Calculated properties

We ran r²SCAN+U on Magnéli phase V6O11 (remark: without LO-TO splitting) and found that its highest-frequency Γ mode without LO–TO splitting is 757 cm-1. When BaO3 (Aea2) (at 7.5 GPa) is calculated with r²SCAN+D3(BJ) (remark: without LO-TO splitting), the highest-frequency Γ mode without LO–TO splitting is 952 cm-1. We ran r²SCAN on Ba3YB9O18 (P63/m) (remark: has imaginary modes; without LO-TO splitting) and found that its highest-frequency Γ mode without LO–TO splitting is 1545 cm-1. When Y2SbO2 (I4/mmm) is calculated with r²SCAN (remark: without LO-TO splitting), the highest-frequency Γ mode without LO–TO splitting is 546 cm-1. When zinc titanium niobium oxide (ZnTiNb2O8) (P2) is calculated with r²SCAN (remark: without LO-TO splitting), the highest-frequency Γ mode without LO–TO splitting is 850 cm-1. When HfVGe (P4/nmm) is calculated with r²SCAN (remark: without LO-TO splitting), the highest-frequency Γ mode without LO–TO splitting is 315 cm-1. We ran HSE06 on Ba2SrPbPt2O6 (Cm) (-0.8% biaxial strain in the (010) plane) (remark: without LO-TO splitting) and found that its highest-frequency Γ mode without LO–TO splitting is 595 cm-1. We ran HSE06 on Ni7AuSn8 intermetallic (P-3m1) (remark: without LO-TO splitting) and found that its highest-frequency Γ mode without LO–TO splitting is 264 cm-1. We ran PBEsol on Lu2C3N6 (R-3c) (remark: without LO-TO splitting) and found that its highest-frequency Γ mode without LO–TO splitting is 2245 cm-1. Measurements on Lu2C3N6 (R-3c) find a highest zone-centre phonon of 2080 cm⁻¹ (infrared). We ran HSE06 on MgTiRuIr intermetallic (F-43m) (-2% biaxial strain in the (111) plane) (remark: without LO-TO splitting) and found that its highest-frequency Γ mode without LO–TO splitting is 373 cm-1. When NaLiBe2Sb2 (P-3m1) (+2.4% uniaxial strain along [11-20]) is calculated with HSE06 (remark: without LO-TO splitting), the highest-frequency Γ mode without LO–TO splitting is 490 cm-1. When TiRu3 intermetallic (Pm-3m) is calculated with r²SCAN (remark: without LO-TO splitting), the highest-frequency Γ mode without LO–TO splitting is 237 cm-1. When calcium bismuth oxide (Ca2BiO4) (Pbam) is calculated with r²SCAN (remark: has imaginary modes; without LO-TO splitting), the highest-frequency Γ mode without LO–TO splitting is 496 cm-1. We ran r²SCAN on scandium aluminum nitride (ScAl2N3) (P-6m2) (remark: without LO-TO splitting) and found that its highest-frequency Γ mode without LO–TO splitting is 801 cm-1. We ran GFN1-xTB (tight binding) on SnSi3CGe3 (P3m1) (remark: without LO-TO splitting) and found that its highest-frequency Γ mode without LO–TO splitting is 768 cm-1. We ran r²SCAN on double perovskite Ba2ErRuO6 (remark: without LO-TO splitting) and found that its highest-frequency Γ mode without LO–TO splitting is 776 cm-1. We ran PBEsol on calcium rhodium silicide (CaRhSi) (P4/nmm) (remark: without LO-TO splitting) and found that its highest-frequency Γ mode without LO–TO splitting is 355 cm-1. We ran HSE06 on L12 FePt3 (+0.8% biaxial strain in the (001) plane) (remark: not the ground state; without LO-TO splitting) and found that its highest-frequency Γ mode without LO–TO splitting is 188 cm-1. When GaPSe4 (P-42c) (at 0.5 GPa) is calculated with HSE06+D3 (remark: without LO-TO splitting), the highest-frequency Γ mode without LO–TO splitting is 467 cm-1. When CdP2O6 (cadmium metaphosphate) (P-31m) is calculated with r²SCAN+D4 (remark: without LO-TO splitting), the highest-frequency Γ mode without LO–TO splitting is 902 cm-1. We ran r²SCAN on barium niobium fluoride (BaNbF7) (P21/m) (remark: without LO-TO splitting) and found that its highest-frequency Γ mode without LO–TO splitting is 637 cm-1. We ran r²SCAN on BaCuSeF (P4/nmm) (remark: without LO-TO splitting) and found that its highest-frequency Γ mode without LO–TO splitting is 275 cm-1. We ran PBEsol on AgNa2YCl6 (R3) (on the lattice of KNa2YCl6) (remark: without LO-TO splitting) and found that its highest-frequency Γ mode without LO–TO splitting is 261 cm-1. We ran r²SCAN on SnSbAsO6 (P312) (remark: without LO-TO splitting) and found that its highest-frequency Γ mode without LO–TO splitting is 682 cm-1. When T′-neodymium cuprate is calculated with vdW-DF-cx (remark: without LO-TO splitting), the highest-frequency Γ mode without LO–TO splitting is 511 cm-1. In the lab, it shows a highest zone-centre phonon of 511 cm⁻¹ (tetragonal T' structure, single crystal, infrared reflectivity). When CdZn3Se4 (P-4m2) (-1.5% biaxial strain in the (110) plane) is calculated with r²SCAN (remark: without LO-TO splitting), the highest-frequency Γ mode without LO–TO splitting is 232 cm-1. When ordered Sn0.1Ge0.1Si0.8 (Imm2) is calculated with GFN1-xTB (tight binding) (remark: without LO-TO splitting), the highest-frequency Γ mode without LO–TO splitting is 464 cm-1. We ran r²SCAN on SrPtSbO6 (P312) (remark: without LO-TO splitting) and found that its highest-frequency Γ mode without LO–TO splitting is 656 cm-1. We ran PET-OMat-S (machine-learned potential) on Mg4La2PtAg intermetallic (Amm2) (remark: without LO-TO splitting) and found that its highest-frequency Γ mode without LO–TO splitting is 246 cm-1. We ran r²SCAN on RbClO3 (rubidium chlorate) (R3m) (remark: without LO-TO splitting) and found that its highest-frequency Γ mode without LO–TO splitting is 945 cm-1. We ran r²SCAN on K3NpO2F5 (I41/amd) (remark: has imaginary modes; without LO-TO splitting) and found that its highest-frequency Γ mode without LO–TO splitting is 872 cm-1. When BaMg2Si2O7 (C2/c) (+4.5% biaxial strain in the (001) plane, other dimensions held) is calculated with rigid-ion Morse (force field) (remark: without LO-TO splitting), the highest-frequency Γ mode without LO–TO splitting is 926 cm-1.